DFT results

According to r2SCAN meta-GGA, HgGeF6 in R-3 has a lowest optical phonon at the zone centre (negative if imaginary) of 100.6 cm⁻¹.
At the HSE06 hybrid DFT level, the point defect N_Te in BiSb3Te6 in R-3m (site 18h at 0.16 0.84 0.12) shows a transition level above valence band (0/-1) of 0.00 eV and a transition level below conduction band (0/-1) of 0.52 eV.
At the r2SCANh level, the magnesium mercury zinc telluride Mg2HgZnTe4 in R3m shows a theoretical band gap of 1.62 eV.
According to MACE-MPA-0 (machine-learned potential), the cadmium scandium oxide CdSc3O in Pm-3m has a lowest optical phonon at the zone centre (negative if imaginary) of 134.3 cm⁻¹.
According to r2SCAN with hybrid band edges, the interface between amorphous Ta0.9Si0.1O2.45 and 4H-SiC (remark: a learned potential made the glass) has a hole barrier of 2.338 eV.
At the r2SCAN meta-GGA level, the barium titanium vanadium oxide BaTiV2O8 in C2/m shows an energy above hull of 0.0 meV/atom, a cohesive energy of 6.21 eV/atom and a density of 3.74 g/cm³.
According to r2SCAN meta-GGA, FeCo3Ga4 in Im-3m has a density of 8.90 g/cm³, an energy above competing phases of 92 meV/atom, a cohesive energy of 3.90 eV/atom and a states at Fermi level of 0.34 per eV per atom.
According to r2SCAN meta-GGA, Sr3Au2Al3 in Cmcm has an absorption of a small sphere in water (400 to 700 nm) of 26 μm²/μm³ and an absorption of a small sphere in water (700 to 1350 nm) of 7.0 μm²/μm³.
According to DFT (PBEsol), ZnCdSSe in Cm (at 0.5 GPa) (remark: doubtful) has a mean electronic relative permittivity of 6.804 and a long-wavelength refractive index (mean over directions) of 2.608.
At the r2SCAN+U level, ZnCoGeO4 in Cmcm shows a theoretical band gap of 1.94 eV.
According to Meep, on r2SCAN+rVV10, the Ac-Ir-In compound AcIr2In2 in P4/nmm has a wire-grid extinction ratio at 193 nm of 24.8 dB and a wire-grid transmittance at 193 nm of 28 %.
According to r2SCAN meta-GGA, the yttrium tungsten boride YWB3 in P21/m has an elastic constant (C44) of 195 GPa, an elastic constant (C55) of 154 GPa, an elastic constant (C66) of 173 GPa, an elastic constant (C15) of -13.8 GPa, an elastic constant (C25) of 1.1 GPa and an elastic constant (C35) of 39.3 GPa.
According to PET-OMAD-S (machine-learned potential), a (001)-oriented surface of Ta-W compound Ta2W3 in P4/mmm (8.0 Å film) has a surface energy of 4.38 J/m².
At the r2SCAN+U level, La2CoIrO6 in P21/c shows an electron density of states mass of 2.0 m_e, an effective density of conduction states at 300 K of 7.1e+19 per cm³, a distance to the next conduction band of its spin of 0.00 eV, a distance to the conduction bottom of the other spin of 2.40 eV, a hole mass of 6.9 m_e and a hole density of states mass of 9.9 m_e.
According to r2SCAN meta-GGA, the Fe-Co-Rh compound FeCoRh6 in P4/mmm has a mean Bader basin volume (Fe) of 9.9 Å³, a mean Bader basin volume (Co) of 10.1 Å³ and a mean Bader basin volume (Rh) of 14.5 Å³.
At the r2SCAN shifted to the HSE06 gap level, Bi3SbO7 in C2221 shows a refractive index at long wavelengths of 2.32, an electronic permittivity of 5.40, a refractive index at 589 nm of 2.42, a birefringence at long wavelengths of 0.035, a birefringence at 589 nm of 0.034 and a Abbe number of 18.
According to r2SCAN+rVV10, ZrOTe in P4/nmm has a rms displacement along one axis at 298 K (Zr) of 0.074 Å, a rms displacement along one axis at 298 K (O) of 0.078 Å and a rms displacement along one axis at 298 K (Te) of 0.088 Å.
At the DFT (PBEsol) level, Te3SeO8 in C2 (at 8 GPa) shows a volume of 12.6 Å³ per atom. When Te3SeO8 (P-1) at ambient pressure is measured, the volume is 14.64 Å³/atom (diffraction).
According to r2SCANh, AgZrNS in Pmn21 has a volume of 17.5 Å³ per atom.
At the r2SCAN meta-GGA level, MnAu3Zn in P21/m shows a states at Fermi level with spin-orbit coupling of 0.27 per eV per atom.
At the SCAN level, wurtzite ZnO in P63mc shows a volume of 11.8 Å³ per atom. As measured, it has a volume of 11.80 Å³/atom (diffraction).
According to HSE06 hybrid DFT, a (100)-oriented surface of Ag-Cu compound Ag4Cu in C2/m (9.4 Å film) (remark: doubtful: the k-mesh, or the interpolation on it, may be too coarse) has a work function of 4.05 eV.
At the r2SCAN meta-GGA level, the Sc-Ir-Pd compound Sc2IrPd in P4/mmm shows a field gradient Vzz (Sc) of -2.15 ×10²¹ V/m², a field gradient's asymmetry (Sc) of 0.71, a quadrupole coupling size (Sc) of 11.5 MHz, a highest NQR line (Sc) of 2.32 MHz, a field gradient Vzz (Pd) of 1.16 ×10²¹ V/m² and a field gradient's asymmetry (Pd) of 0.00.
According to r2SCAN meta-GGA, Zn3SiAl in P63mc (remark: doubtful: the k-mesh, or the interpolation on it, may be too coarse) has a density of states within about 0.2 eV of the Fermi level of 0.238 states/eV per atom.
According to r2SCAN meta-GGA, the Ba-Pd-Au compound Ba8PdAu2 in C2/m has an elastic constant (C44) of 4.7 GPa, an elastic constant (C55) of 7.6 GPa, an elastic constant (C66) of 8.3 GPa, an elastic constant (C15) of -2.6 GPa, an elastic constant (C25) of -0.7 GPa and an elastic constant (C35) of 0.4 GPa.
At the r2SCAN meta-GGA level, the calcium niobium nitride Ca3NbN3 in Cmcm (at 600 K) shows a median free path (heat carriers) of 13 nm, a median speed (heat carriers) of 3.6 km/s and a median lifetime (heat carriers) of 3.2 ps.
According to r2SCAN meta-GGA, the rubidium nickel palladium sulfide Rb2NiPd2S4 in Fmmm has an electron density of states mass of 1.7 m_e, an effective density of conduction states at 300 K of 5.5e+19 per cm³, a distance to the next conduction band of 0.43 eV, a hole mass of 18 m_e, a hole density of states mass of 16 m_e and an effective density of valence states at 300 K of 1.6e+21 per cm³.
At the r2SCAN meta-GGA level, Ruddlesden-Popper Sr2TiO4 in I4/mmm shows an electronic permittivity of 4.55, an ionic permittivity of 55.1, a refractive index of 2.13, a birefringence of 0.053, a reflectance below the gap of 0.131 and an electronic polarisability of 12.3 Å³ per formula unit. Experimentally, it has an electronic permittivity of 4.5 (powder, infrared reflectivity fit).
According to r2SCAN and HSE06, the magnesium aluminum chromium sulfide Mg2AlCr3S8 in R-3m has a highest polar longitudinal frequency of 438 cm-1.
According to r2SCAN meta-GGA, the U-Ru-Zn compound URu2Zn in P4/mmm has a bulk modulus of 205 GPa.
According to r2SCAN meta-GGA, the Sc-Pd-Ga compound ScPdGa4 in Cmcm has a formation energy of -0.52 eV per atom.
According to r2SCAN+rVV10, C6H16Cl2P2Sn in P-1 has an electron effective mass of 1.60 electron masses.